Computed values

We ran r²SCAN on body-centered cubic potassium and found that its K$_0$ is 3 GPa. Experiment gives it a bulk modulus of 3.2 GPa (experimental value quoted from Kittel's table). We ran r²SCAN on Cu$_6$MnTaSe$_8$ in F$\bar{4}$3m, no. 216 and found that its K$_0$ is 36 GPa. When Bi$_2$CuO$_3$(SO$_4$) in C2/c, no. 15 is calculated with r²SCAN, the K$_0$ is 60 GPa. We ran r²SCAN on Sr$_3$C$_4$Te in C2/m, no. 12 and found that its K$_0$ is 43 GPa. We ran r²SCAN on Ba$_2$CuSn$_3$ in Fmmm, no. 69 and found that its K$_0$ is 42 GPa. We ran r²SCAN on TmCoGe in Pnma, no. 62 and found that its K$_0$ is 103 GPa. When MoRu$_4$Ga$_3$ in I4/mmm, no. 139 is calculated with r²SCAN, the K$_0$ is 249 GPa. We ran r2SCAN+rVV10 on K$_2$CaCdP$_2$ in Ibam, no. 72 and found that its K$_0$ is 30 GPa.